Computed values

orthorhombic vanadium(V) oxide in Pmc2₁ | r2SCAN | maximum longitudinal piezoelectric stress coefficient 0.71 C/m² | highest longitudinal piezoelectric charge constant 34.3 pC/N | highest longitudinal piezoelectric g constant 225.7 mV m/N | maximum shear piezoelectric coefficient 37.6 pC/N | d_h 15.2 pC/N | maximum thickness-mode coupling k_t² for longitudinal bulk acoustic waves 11.7 %
rhombohedral K₂Pb₂Se₃ in R3 | PBEsol | cell volume per atom 31 Å^3/atom
orthorhombic BBeIr in Pmn2₁ | r2SCAN | formation energy -0.3 eV/atom
Li3NbO4 in C2/m, gap: G0W0 | the Bethe-Salpeter equation (on r2SCAN's bands, from G0W0's gap) | computed excitation energy of the lowest bright exciton (using the G0W0 quasiparticle gap) 5.51 eV
rock-salt barium selenide in Fm-3m, ε_biax = +1.5% in the (001) plane | PBEsol | v_L (polycrystal) 3.623 km s⁻¹ | polycrystalline shear wave velocity 2.109 km s⁻¹ | θ_D from the mean sound velocity 210.6 K
In2AlN3 in P-3m1 | HSE06@PBE | computed E_g 2.2 eV
rhombohedral Ga₇Pd₅ in R-3m | r2SCAN | formation energy -0.5 eV/atom
orthorhombic AlF₆KNi in Imma | r2SCAN | largest single-site spin moment (m_max) 1.770 Bohr magnetons
Heusler PbPd₂Y(110) surface | r2SCAN+rVV10 | E_vac − E_F 3.6 eV
tetragonal N₄NbTi₃ in P4/mmm | GFN1-xTB (tight binding) | C44 106.4 GPa | polycrystalline Poisson's ratio ν (Hill average) 0.295 | v_L (polycrystal) 7.580 km s⁻¹ | polycrystalline shear wave velocity 4.086 km s⁻¹ | θ_D from the mean sound velocity 664.2 K
YP12I3 in P-1 | r2SCAN+rVV10, averaged at 300 K | direction-averaged hole mass 0.41 mₑ
calcite-type ScBO3 in R-3c | MACE-MPA-0 (machine-learned potential) | formation energy -3.2 eV/atom
alpha-titanium nitride bromide in Pmmn | r2SCAN | ρ_calc 4.13 g/cm^3
orthorhombic MgNiPb₂ in Cmcm | r2SCAN | magnetic moment per atom 0.0 μB/atom
HfZr2CN2 in P-3m1 | r2SCAN | softest optical mode frequency at q = 0 (negative if unstable) 108.6 cm-1
B3 zinc(II) oxide, ε_biax = -0.75% in the (001) plane | Tersoff (force field) | cell volume per atom 12 Å^3/atom [lab value: unstrained ZnO (P63mc): volume 11.90 Å³/atom (298 K, diffraction)]
orthorhombic Cd₂Ni₄Tb₃ in Immm | r2SCAN (remark: 4f moments left out) | magnetic moment per atom 0.0 μB/atom
tetragonal N₂Sr₂Zn in I4/mmm, ε_biax = +1.5% in the (001) plane | vdW-DF-C09 | strain-induced change in total energy 4.126 meV/atom | average in-plane stress (tensile positive) 2.408 GPa
monoclinic indium titanate in C2 | optB86b-vdW | formation energy -2.1 eV/atom
Hf4C2N in F222 | PBE | ρ_calc 12.79 g/cm^3 | average nearest-neighbour interatomic distance 2.261 Å | mean separation ⟨d⟩ between nitrogen and its 6 closest neighbors 2.304 Å | mean separation ⟨d⟩ between carbon and its 6 closest neighbors 2.286 Å
PtBrF in P3m1 | the Bethe-Salpeter equation (on r2SCAN's bands) | Bethe-Salpeter binding energy E_b of the first singlet exciton 1.012 eV | energy of the first bright exciton relative to the lowest singlet exciton 471 meV | total oscillator strength f_tot of the first bright exciton 0.14 per nm³ | lowest bright exciton oscillator strength for optimally polarised light 0.2 per nm³ | E(S_1) − E(T_1) 340.7 meV
NiAs-type NiTe in P63/mmc | AM05 (remark: doubtful) | mean Fermi speed 5.318 10⁵ m/s
rhombohedral LiN₂Pa in R-3m | r2SCAN | ε_s 29
BaThO3 in Pnma, temperature: 300 | Boltzmann equation in r2SCAN | mean phonon thermal conductivity at 300 K calculated with the r2SCAN functional 2.37 W/m-K